Calculated properties

r2SCAN meta-GGA predicts that cubic Laves phase HfCo2 has a shear modulus of elasticity of 89.8 GPa, a modulus of elasticity of 232 GPa, a Poisson coefficient of 0.29, a mass density of 12 g/cc, a K of 184 GPa and a universal anisotropy index A^U of 0.16. As measured, HfCo2 (Fd-3m) has a bulk modulus of 167 GPa.
r2SCAN meta-GGA gives tetragonal F6 In1 Na1 Pb1 in P4_2nm a r2SCAN band gap without spin-orbit coupling of 5.08 eV.
r2SCAN meta-GGA gives tetragonal In1 Rh3 Sc2 in P4/mmm an E_form of -0.92 eV/atom.
r2SCAN+rVV10 predicts that tetragonal Cd1 Hg2 S4 Zn1 in I-4 (temperature: 300) has a κL along the highest-κ direction at 300 K (r2SCAN, BTE) of 0.74 W/m·K, a Tr(κL)/3 of the isotopically pure material at 300 K (BTE, r2SCAN functional) of 0.73 W/m·K, a relative weight of four-phonon processes in the scattering of heat-conducting phonons at 300 K from r2SCAN with van der Waals interactions of 35 %, a cutoff MFP giving half of the total lattice thermal conductivity at 300 K by the BTE with the r2SCAN meta-GGA of 7.8 nm, a BTE-calculated LTC along the a axis at 300 K using r2SCAN of 0.74 W/m·K and a phonon thermal conductivity along b at 300 K from r²SCAN Boltzmann transport calculations of 0.74 W/m·K.
r2SCAN meta-GGA predicts that tetragonal Ba1 Pd1 Sn3 in I4mm has an orbital-resolved DOS at EF for Ba 5d (eV⁻¹ per Ba atom) of 0.24, an orbital-resolved DOS at EF for Pd 4d (eV⁻¹ per Pd atom) of 0.19, an orbital-resolved DOS at EF for Sn 5s (eV⁻¹ per Sn atom) of 0.053 and an orbital-resolved DOS at EF for Sn 5p (eV⁻¹ per Sn atom) of 0.36.
r2SCAN+rVV10 gives orthorhombic Ag3 Cs1 Sm2 Te5 in Cmcm a Cs RMS displacement per axis at 298 K of 0.139 Å, an Ag RMS displacement per axis at 298 K of 0.149 Å, a Sm RMS displacement per axis at 298 K of 0.110 Å and a Te RMS displacement per axis at 298 K of 0.110 Å.
vdW-DF3-opt2 gives wurtzite BeO in P63mc a C33 of 482 GPa, a C44 of 140 GPa and a C66 of 160 GPa. In the lab, it shows a C33 of 494 GPa (bromellite, 298 K), a C44 of 153 GPa (bromellite) and a C66 of 167 GPa (from X-ray data).
DFT (PBEsol) gives orthorhombic Au3 In4 in Cmmm a DOS near EF (about ±0.2 eV) of 0.354 states/eV per atom.
HSE06 hybrid DFT gives monoclinic Cd1 Hg1 S1 Se3 Zn2 in Cm an E_form of -0.70 eV/atom.
r2SCAN meta-GGA predicts that monoclinic P2 Si1 Zr1 in Pm has a shear modulus of elasticity of 87.4 GPa, a modulus of elasticity of 211 GPa, a Poisson coefficient of 0.21, a mass density of 4.43 g/cc, a K of 118 GPa and a universal anisotropy index A^U of 0.19.
DFT (PBEsol) gives monoclinic Cd4 O8 Si1 Sn1 in P2/m (at 6 GPa) an electron effective mass of 0.17 m_e.
r2SCAN+rVV10 gives cubic NdCd(110) covered by cubic Li(110), lattice match 3 a W_sep of 1.25 J/m^2, a shortest nearest-neighbor distance across the interface of 2.84 Å and a work function difference (Li minus NdCd) of -0.327 eV.